Calculated properties

- Ba4Ga5LiSe12 [P-42_1c, No. 114]: r2SCAN0 theoretical smallest direct gap 3.92 eV
- Ag2InScSe4 [I-4, No. 82]: HSE06 theoretical smallest direct gap 2.23 eV, theoretical band-gap energy (incl. SOC) 2.15 eV
- Cs2Hg2MgTe4 [C2/c, No. 15]: HSE06 theoretical smallest direct gap 2.24 eV, theoretical band-gap energy (incl. SOC) 1.89 eV
- BiCl6CoRb [C2, No. 5]: HSE06 theoretical smallest direct gap 4.09 eV, theoretical band-gap energy (incl. SOC) 3.93 eV
- S2Se2ThZr [P2_1/m, No. 11]: r2SCAN+rVV10 theoretical smallest direct gap 1.36 eV
- MgTi3O6 [R-3]: HSE06 theoretical smallest direct gap 1.72 eV
- Ge3Sb4Te3 [R3m]: HSE06 theoretical smallest direct gap 0.59 eV
- Eu(HF)(BF4)2F [P21/m]: r2SCAN theoretical smallest direct gap 0.74 eV
- F6K2Zr [Cmcm, No. 63]: HSE06 theoretical smallest direct gap 8.26 eV, theoretical band-gap energy (incl. SOC) 8.23 eV
- Br6Fe2I2Li [P-1, No. 2]: HSE06 theoretical smallest direct gap 1.49 eV, theoretical band-gap energy (incl. SOC) 1.03 eV
- F6MoPu [C2/m, No. 12]: r2SCAN+U theoretical smallest direct gap 0.95 eV, theoretical band-gap energy (incl. SOC) 0.75 eV
- Dy4GaS9Sb [Aea2, No. 41]: r2SCANh (remark: 4f levels left out) theoretical smallest direct gap 3.24 eV; vs experimental value: band gap = 2.58 eV (orthorhombic)
- BaCaGaGeN [P2_1/m, No. 11]: HSE06 theoretical smallest direct gap 0.81 eV, theoretical band-gap energy (incl. SOC) 0.29 eV, theoretical minimum direct band gap with spin-orbit coupling 0.82 eV
- C26H16N4O4 [P-1, No. 2]: HSE06 theoretical smallest direct gap 2.41 eV, theoretical band-gap energy (incl. SOC) 2.41 eV
- CsPuBr5 [P-1]: HSE06 theoretical smallest direct gap 1.97 eV
- Cs2Mo5O16 [C2/c, No. 15]: HSE06 theoretical smallest direct gap 4.40 eV, theoretical band-gap energy (incl. SOC) 4.39 eV
- InO19Ta7 [P-6c2, No. 188]: HSE06 theoretical smallest direct gap 3.69 eV, theoretical band-gap energy (incl. SOC) 3.61 eV, crystallographic density D_x 8.47 g/cc, signed distance to the hull of all other phases (positive above) 35 meV per atom
- MgMnO12V5 [P1, No. 1]: HSE06 theoretical smallest direct gap 1.86 eV
- skutterudite CoSb3, using the r²SCAN-relaxed structure: DD-r2SCANH theoretical smallest direct gap 0.58 eV; vs experimental value: band gap = 0.03 eV (skutterudite, ultraviolet photoemission spectroscopy)
- Hg3Se2Br2 [C2/m], on the r2SCAN+rVV10 structure: PBE0 theoretical smallest direct gap 3.10 eV; vs experimental value: band gap = 2.22 eV (direct)
- Mo7S62Se4W2 [C2, No. 5]: HSE06+D3 theoretical smallest direct gap 2.37 eV, theoretical band-gap energy (incl. SOC) 2.28 eV, crystallographic density D_x 3.08 g/cc, signed distance to the hull of all other phases (positive above) 43 meV per atom
- HfPt2S6 [P-31m, No. 162]: r2SCAN+rVV10 theoretical smallest direct gap 1.42 eV
- RbMgTiF6 [Imma]: HSE06 theoretical smallest direct gap 3.31 eV
- hemimorphite (Zn4Si2O7(OH)2·H2O): BEEF-vdW theoretical smallest direct gap 3.50 eV
- BaSrMgP2 [Cmc21]: HSE06 theoretical smallest direct gap 2.01 eV, theoretical band-gap energy (incl. SOC) 1.79 eV
- Au2CdAt4 [I-42m]: HSE06 theoretical smallest direct gap 0.87 eV, theoretical band-gap energy (incl. SOC) 0.00 eV
- Ba5FSb3 [I4/mcm, No. 140]: HSE06 theoretical smallest direct gap 1.29 eV, theoretical band-gap energy (incl. SOC) 0.95 eV, theoretical minimum direct band gap with spin-orbit coupling 1.13 eV
- Li3ScSe6Y2 [C2/m, No. 12]: HSE06 theoretical smallest direct gap 2.86 eV, theoretical band-gap energy (incl. SOC) 2.17 eV, theoretical minimum direct band gap with spin-orbit coupling 2.83 eV
- AcNbO4 [I41/a]: HSE06 theoretical smallest direct gap 6.07 eV, theoretical band-gap energy (incl. SOC) 6.01 eV, theoretical minimum direct band gap with spin-orbit coupling 6.07 eV
- F7PuRb3 [Cm, No. 8]: r2SCAN+U theoretical smallest direct gap 2.69 eV, theoretical band-gap energy (incl. SOC) 2.58 eV
- Au2RuO6 [P-4n2]: r2SCAN+U theoretical smallest direct gap 0.92 eV
- AgScSn2Te4 [P2/m, No. 10]: HSE06 theoretical smallest direct gap 0.39 eV, theoretical band-gap energy (incl. SOC) 0.06 eV, theoretical minimum direct band gap with spin-orbit coupling 0.27 eV